Simulation summary

At the r2SCAN level, Ag2MnV2Se6 in C2/m shows a magnetization of 0.32 T and a Fermi-level spin polarization of 100 %. At the r2SCAN level, Ca2LaRuO6 in Pc shows a paramagnetic Curie temperature θ_p of -88 K. At the r2SCAN level, ScZrCo2 in P4/mmm shows an interband part of Im ε(ω) at a photon energy of 0.5 eV of 17, an interband part of Im ε(ω) at a photon energy of 0.75 eV of 7.0, an interband part of Im ε(ω) at a photon energy of 1 eV of 5.8, an interband part of Im ε(ω) at a photon energy of 1.25 eV of 8.5, an interband part of Im ε(ω) at a photon energy of 1.5 eV of 14 and an interband part of Im ε(ω) at a photon energy of 2 eV of 17. According to r2SCAN+rVV10, orthorhombic HgCs₂BrCl₃ in Immm, No. 71 has an energy above the hull (EAH) of 25 meV per atom, a crystal binding energy relative to isolated atoms of 2.75 eV atom⁻¹, a mass per unit volume of 4.36 g/cm3 and a formation energy with SOC of -1.646 eV atom⁻¹. According to r2SCAN + spin-orbit coupling, holes in the valence band of rhombohedral DyRbS₂ in R3̄m, No. 166 has a S at carrier concentration 1e+18 cm⁻³ and T = 600 K of 637 uV/K, a S at carrier concentration 1e+19 cm⁻³ and T = 600 K of 440 uV/K, a S at carrier concentration 1e+20 cm⁻³ and T = 600 K of 252 uV/K and a S at carrier concentration 1e+21 cm⁻³ and T = 600 K of 103 uV/K. According to HSE12+SOC, TaVW4 in P4/mmm has a N(E) within ~0.2 eV of E_F of 0.355 states/eV per atom. According to vdW-DF3-opt1, the point defect O_N (site 4 of 7) in rhombohedral TiZr₂Hf₄N₇ in R3m, No. 160 (with 14.3% oxygen) has a N(E) within ~0.4 eV of E_F of 0.351 states/eV per atom. At the r2SCAN level, the point defect W_Zr in rhombohedral ZrY₃O in R3̄m, No. 166 (1 out of 7) shows a N(E) within ~0.4 eV of E_F of 1.082 states/eV per atom. At the r2SCAN level, trigonal Ti₂W₄C₃Si₃ in P3m1, No. 156 shows a mass per unit volume of 10.44 g/cm3, an average nearest-neighbor distance of 2.333 Å, a lattice parameter along the a axis of 2.955 Å, a c of 20.02 Å and an average distance from the Ti site to its 6 nearest neighbors of 2.428 Å. At the HSE06 level, the (010) surface of PdNiGe2 in P21/m (7.0 Å film) shows a work function φ of 4.51 eV. At the HSE06 level, orthorhombic ZrSi₂C₃ in Imm2, No. 44 (+1.5% [010] uniaxial strain) shows a computed E_gap of 1.06 eV. According to r2SCAN+U, rhombohedral MnMg₂BiO₆ in R3, No. 146 has a magnitude of the Mn quadrupole coupling constant of 2.47 MHz and a highest zero-field quadrupole resonance frequency of the Mn nuclei of 0.742 MHz. At the r2SCAN+rVV10 shifted to the HSE06 gap level, tetragonal UBaRbSe₄ in I4mm, No. 107 shows a n_∞ of 2.50, a high-frequency dielectric constant ε_∞ of 6.26, a RI at 589 nm of 3.41, a long-wavelength refractive-index anisotropy of 0.020, a birefringence Δn at 589 nm of 0.836 and a direct absorption onset at α = 1 μm⁻¹ of 1.72 eV. According to r2SCAN, the (110) surface of Hg2CdZnS4 in I-42m has a surface energy of 0.37 J/m^2. According to r2SCAN, tetragonal In₃AgCa in I4mm, No. 107 has a real permittivity ε′ at 633 nm of -5.0 and an ε″(633 nm) of 26. At the r2SCAN with HSE06 band edges level, the point defect Ga_Sr in tetragonal double perovskite GaSr₂SbO₆ (in the growth limit that most favours this defect) (remark: further charges may be stable) shows a formation energy (charge -1, Fermi level at VBM) of 6.67 eV. At the r2SCAN level, Y4Ni2GaGe4 in C2/m shows a L* of 77, an a* coordinate in CIELAB color space of -1, a b* value of 4 and a CIELAB chroma of 4. At the r2SCAN level, tetragonal CuPd₁₄Mo in P4/mmm, No. 123 shows a formation energy of -0.05 eV atom⁻¹. According to r2SCAN, orthorhombic CuPt₃Sr₄ in Pmm2, No. 25 has an intensity reflection coefficient at 450 nm of 44 %, an intensity reflection coefficient at 550 nm of 41 %, an intensity reflection coefficient at 633 nm of 41 % and an intensity reflection coefficient at 650 nm of 42 %. According to HSE06, trigonal BiCaLiF₆ in P3̄1c, No. 163 has a computed E_gap of 6.62 eV. According to r2SCAN, orthorhombic SnNi₂Sc₆ in Immm, No. 71 has a computed band-gap energy (incl. SOC) of 0.00 eV. According to HSE06, hexagonal cesium lithium molybdate in P6₃, No. 173 has a computed E_gap of 6.09 eV. In the lab, CsLiMoO4 (F-43m) shows an optical gap of 4.2 eV (single crystal, optical absorption edge). At the HSE06 + spin-orbit coupling level, electron carriers in orthorhombic ZnCd₂O₃ in Imm2, No. 44 shows a S at carrier concentration 1e+18 cm⁻³ and T = 900 K of -424 uV/K, a S at carrier concentration 1e+19 cm⁻³ and T = 900 K of -233 uV/K and a S at carrier concentration 1e+20 cm⁻³ and T = 900 K of -87 uV/K. According to PBEsol, a (100) slab of orthorhombic sodium aurate in Cmcm, No. 63 (3.6 Å thick film) has a surface energy of 0.19 J/m^2. At the r2SCAN level, tetragonal ZnPd₉Ti₂ in P4/mmm, No. 123 shows a resistivity–mean free path product along the worst axis of 25.3 ×10⁻¹⁶ Ω m². At the r2SCAN level, orthorhombic Al₂FeY in Cmcm, No. 63 shows a magnitude of the Al quadrupole coupling constant of 7.92 MHz and a highest zero-field quadrupole resonance frequency of the Al nuclei of 2.37 MHz. According to r2SCAN+rVV10 and r2SCAN, spinel MgY₂Se₄ has a Fröhlich coupling constant α for electrons of 1.26, a polaron binding energy for electrons of 40 meV, a polaron-renormalized electron effective mass of 0.48 m0, a hole Fröhlich parameter α_h of 1.89, a polaron binding energy for holes of 60 meV and a polaron mass for holes of 1.5 m0. At the HSE06+BSE level, NaYSSe in R3m (+4.5% shear strain between [0001] and [1-100]) shows an electron–hole binding energy of the lowest direct excitonic state of 0.534 eV, a lowest bright exciton energy of 3.218 eV, an onset of the high-absorption region (α ≥ 10/μm) of 3.094 eV, a reflectivity at 589 nm of 20.37 % and a RI at 589 nm of 2.645. According to r2SCAN, Ti4Fe2O in Fd-3m has a computed E_gap of 0.00 eV. According to r2SCAN+rVV10 with HSE06 band edges, a film of SrAgP(101̄4) on tellurium(101̄0) has a valence band offset E_v(film) − E_v(substrate) of 0.129 eV and a conduction band offset E_c(film) − E_c(substrate) of 0.660 eV. At the r2SCAN+D3(BJ) level, trigonal PtSSe in P3m1, No. 156 (at 1.5 GPa) shows a lattice parameter along the a axis of 3.638 Å, a c of 19.75 Å, a mass per unit volume of 8.981 g/cm3, an average nearest-neighbor distance of 2.442 Å, a minimum first-shell distance around Se of 2.481 Å and a distance from Se to its farthest first-shell neighbor of 2.489 Å. At the r2SCAN level, Zr3CAs in Cmcm shows a 44 component of the elastic stiffness tensor in Voigt notation of 81.9 GPa, a 55 component of the elastic stiffness tensor in Voigt notation of 118 GPa and a 66 component of the elastic stiffness tensor in Voigt notation of 130 GPa.